Calculated properties

Formula & Symmetry & Case & Method & Result & experiment \\
\hline
Y₃Rh₄ & R3̄, #148 & - & r2SCAN meta-GGA & interband ε2 (3 eV) 14; interband ε2 (5 eV) 10 & - \\
Ag2CdSiS4 & Pmn21 & - & r2SCAN meta-GGA & largest longitudinal e 0.47 C/m²; largest longitudinal d 9.4 pC/N; largest shear d 17.4 pC/N; size of hydrostatic d 0.6 pC/N; largest longitudinal g 109 mV m/N; largest thickness coupling k2 2.6 % & - \\
BaSrTiS₄ & P2₁/m, #11 & holes & r2SCAN + SOC & highest power factor over relaxation time (300 K) 14 ×10¹⁰ W/(m K² s); highest power factor over relaxation time (600 K) 26 ×10¹⁰ W/(m K² s); highest power factor over relaxation time (900 K) 32 ×10¹⁰ W/(m K² s) & - \\
Ca₃Se₂S & P3̄m1, #164 & at 600 kelvin & r2SCAN+rVV10 & frequency below which heat is carried in 100 nm grains (50%) 92 cm-1; frequency below which heat is carried in 100 nm grains (90%) 165 cm-1 & - \\
Sr₂Au₂InAg & P1, #1 & - & HISS & density of states within about 0.4 eV of the Fermi level 0.440 states/eV per atom; energy of mixing from SrAuAg and SrAuIn in the C2/m structure 14.48 meV/atom & - \\
ThRhBi & F4̄3m, #216 & - & r2SCAN+rVV10 & bulk modulus 116 GPa & - \\
beta-cobalt metal & - & substitutional Ca dopant, 1/27 substitution & DFT (PBEsol) & lattice constant a 3.511 Å; mean distance from the doped site to its 12 nearest neighbours 2.591 Å; change in volume per atom 3.829 % & - \\
InNbO₄ (indium orthoniobate) & P2/c, #13 & - & revTPSS & volume 12.2 Å³/atom & volume 11.96 Å³/atom (diffraction) \\
Y₃Ni₂Rh₂Si₄ & Immm, #71 & - & r2SCAN meta-GGA & absorption of a small sphere in water (400 to 700 nm) 21 μm²/μm³; absorption of a small sphere in water (700 to 1350 nm) 6.2 μm²/μm³ & - \\
Sc₂BiSe & R3̄m, #166 & (101̄4)-oriented surface & r2SCAN+rVV10 & surface energy 0.62 J/m2 & - \\
ScNb₂B₆ & P6/mmm, #191 & - & r2SCAN meta-GGA & volume 9.4 Å³/atom & - \\
Ca2AlCrO5 & Ima2 & - & r2SCAN+U & electron mass (along a) 0.51 m_e; electron mass (along c) 1.4 m_e; electron mass (along b) 1.5 m_e & - \\